First-principles data

KTlCl₂ in P4/mmm / hybrid DFT (HSE06) / computed VBM–CBM gap 4.39 eV
Tl₂TcCl₆ in Fm-3m / hybrid DFT (HSE06) / computed VBM–CBM gap 2.75 eV
HfTaN2 in P-6m2 / DFT (r2SCAN) / computed VBM–CBM gap 0.00 eV
ordered Si₀.₅Ge₀.₅ in P-3m1, +3% biaxial strain in the (0001) plane / GFN1-xTB (tight binding) / computed VBM–CBM gap 0.00 eV; vs observed: Si0.5Ge0.5 (alloy, amorphous): optical gap 1.45 eV (film, hydrogenated a-Si,Ge:H, about 50 at.% Ge, glow discharge, Tauc plot)
EuB₂O₃F₂ in P6₃cm / DFT (r2SCAN) / computed VBM–CBM gap 2.34 eV
NaMgBi in P4/nmm / DFT (PBE) / computed VBM–CBM gap 0.08 eV
Cu₃NbSe₂S₂ in Cmm2 / MS2 / computed VBM–CBM gap 1.62 eV
hcp Mg in P63/mmc, at 1 GPa / WC / computed VBM–CBM gap 0.00 eV; vs observed: Mg (P63/mmc) at ambient pressure: band gap 0 eV (a metal, no gap)